Simulation summary

Within WC, L12 GaFe₃ is found to have a volume per atom of 11.8 Å^3/atom. When it is measured, the volume is 12.45 Å³/atom (diffraction).